Calculated properties

When TiTa2NbC4 (P2/m) is calculated with r2SCAN, the titanium 3d density of states at the Fermi energy per eV per titanium atom is 0.51, the tantalum 5d density of states at the Fermi energy per eV per tantalum atom is 0.37, the niobium 4d density of states at the Fermi energy per eV per niobium atom is 0.57 and the carbon 2p density of states at the Fermi energy per eV per carbon atom is 0.15.

When trigonal magnesium antimonate (P-31m, #162) is calculated with r2SCAN, the formation enthalpy is -1.88 eV per atom. When MgSb2O6 (P42/mnm) is measured, the formation enthalpy is -1733 kJ/mol (at 298 K, from the Gibbs energy and entropy).

We ran r2SCAN on cubic TaNb6In (Pm-3, #200) and found that its shear modulus μ is 70 GPa and its E is 185 GPa.

We ran r2SCAN on rhombohedral La2Pd6Al (R-3m, #166) and found that its λ_dip (reflectance) is 700 nm and its reflectance at the dip is 45 %.

We ran r2SCAN on cubic ordered W0.5Mo0.5Mn2 (F-43m, #216) and found that its free-carrier plasma energy without interband screening is 2.16 eV, its lowest volume plasmon energy Ep is 21.39 eV, its solar absorptance at zero transmittance is 40 %, its daylight transmission at 10 nm thickness is 14 % and its average interband contribution to Im(ε) in the 800–2500 nm range is 49.

When amorphous AgSe (atomic ratio Ag:Se = 17:83) is calculated with r2SCAN+rVV10 (remark: a learned potential made the glass), the harmonic heat capacity at 100 K is 0.227 J/g·K, the harmonic heat capacity at 150 K is 0.260 J/g·K, the harmonic heat capacity at 200 K is 0.274 J/g·K, the harmonic heat capacity at 250 K is 0.282 J/g·K, the harmonic heat capacity at 300 K is 0.287 J/g·K and the harmonic heat capacity at 400 K is 0.291 J/g·K.

We ran r2SCAN with HSE06 band edges on N on O's site in Ba2Y2O5 (C2/m) (site 4i at 0.34 0 0.62, in the growth that favours it most) and found that its formation energy E_f of the defect with charge +1 for a Fermi level at the top of the valence band is 1.07 eV, its formation energy E_f of the defect with charge 0 for a Fermi level at the top of the valence band is 1.97 eV and its formation energy E_f of the defect with charge -1 for a Fermi level at the top of the valence band is 3.80 eV.

When Mg on Ga's site in Sr3GaN3 (P63/m) is calculated with r2SCAN with HSE06 band edges, the transition level (3+/0) above Ev is 0.32 eV, the transition level (3+/0) below Ec is 1.10 eV, the acceptor level (0/-) above Ev is 0.66 eV and the acceptor level (0/-) below Ec is 0.76 eV.

We ran r2SCAN+rVV10 on TlAgTe(100) on top of MgPdF6(01-12) and found that its work of separation W_sep is 0.650 J/m2, its shortest film–substrate distance is 2.44 Å and its potential step due to the interface dipole is -3.29 eV.

We ran r2SCAN+rVV10 on orthorhombic EuInCl3 (Cmcm, #63) and found that its electron effective mass me* along the b direction is 0.43 mₑ, its electron effective mass along [100] is 0.48 mₑ and its me* along c is 0.61 mₑ.

When tetragonal LiAuAl2Se4 (I-42m, #121) is calculated with PBEsol (remark: without LO-TO splitting), the highest Γ-point phonon frequency is 404 1/cm.

We ran r2SCAN on orthorhombic Ni4Cu9Al11 (Cmmm, #65) and found that its plasma energy is 4.36 eV, its Fermi-surface rms average of vF is 6.34 ×10⁵ m/s, its ρλ is 17.6 ×10⁻¹⁶ Ω m², its minimum plasma frequency is 3.80 eV, its ħω_p (max) is 4.93 eV and its resistivity–mean free path product along the best axis is 14.0 ×10⁻¹⁶ Ω m².

We ran r2SCAN on rhombohedral cadmium phosphite (R-3, #148) and found that its highest phonon frequency ω_max is 2485 1/cm, its ⟨ωph⟩ is 595 1/cm, its Debye temperature θD from the average phonon frequency is 1142 K, its widest gap in the phonon density of states is 1310 1/cm, its zero-point vibrational energy (ZPVE) is 110.7 meV per atom and its specific heat at constant volume at 298 K is 0.482 J/g·K.

When orthorhombic FeAlO3 (Pnma, #62) is calculated with r2SCAN+U shifted to the HSE06 gap, the threshold energy for direct absorption of 1 per micrometer is 3.82 eV, the calculated absorption threshold measured from the band-gap energy is 0.08 eV, the threshold energy for direct absorption of 10 per micrometer is 4.02 eV, the direct absorption coefficient at 589 nm is 0.00 per μm and the ideal solar conversion efficiency of a 0.5 micron thick PV cell without phonon-assisted absorption is 0.2 %.

We ran LDA on tetragonal xenon difluoride (I4/mmm, #139) (at 4 GPa) and found that its calculated band-gap energy is 1.89 eV.

When Co2VTe6 (C2/m) is calculated with r2SCAN+rVV10, the formation enthalpy is -0.23 eV per atom.

When tetragonal AgHg2GaSe4 (I-42m, #121) is calculated with HSE06, the magnetic moment is 0.00 Bohr magnetons per atom.

We ran optB88-vdW on a neutral Pd vacancy (12-fold site) in Pd5SnSi (P4/mmm) (28-atom cell) and found that its density of states within about 0.4 eV of the Fermi energy is 0.249 states/eV per atom.

We ran r2SCAN on tetragonal YPd8Ga4 (I4/mmm, #139) and found that its 450 nm reflectance is 55 %, its 550 nm reflectance is 55 %, its 633 nm reflectance is 58 % and its 650 nm reflectance is 58 %.

When Fe2Pd3CuAl6 (P-3m1) (double counting: fixed, bands: pbesol, kelvin: 600) is calculated with PBEsol+DMFT at 600 K with a fixed double counting, paramagnetic, the correlation-induced mass enhancement calculated with DMFT is 3.15, the Sommerfeld coefficient γ per formula unit from DMFT is 68.6 mJ/(mol K²), the largest PM-state long-lived site magnetic moment along one axis calculated with DMFT is 1.18 μB and the largest equal-time local moment ⟨m_z²⟩^(1/2) from dynamical mean-field theory (DMFT) is 1.90 μB.

We ran HSE06 on monoclinic Na3MoBr7 (Cm, #8) and found that its max. abs. magnetic moment per Mo atom (within atomic spheres) is 1.52 μB.

We ran r2SCAN on Nb3V4Sn2 (P-3m1) and found that its Sn 5p orbital occupancy per atom is 3.1 and its occupied Sn 5p band centre relative to EF is -3.77 eV.

We ran WC on orthorhombic IrCuAl2 (Cmme, #67) and found that its density of states within about 0.2 eV of the Fermi energy is 0.084 states/eV per atom.

When rhombohedral dysprosia (R-3c, #167) is calculated with r2SCAN, the shear modulus μ is 67 GPa and the E is 176 GPa. Experimentally, Dy2O3 (Ia-3) has a Young's modulus of 160 GPa (ceramic). Experimentally, Dy2O3 (Mn2O3 type, Ia-3) has a shear modulus of 64.4 GPa (polycrystal, 298 K, resonance).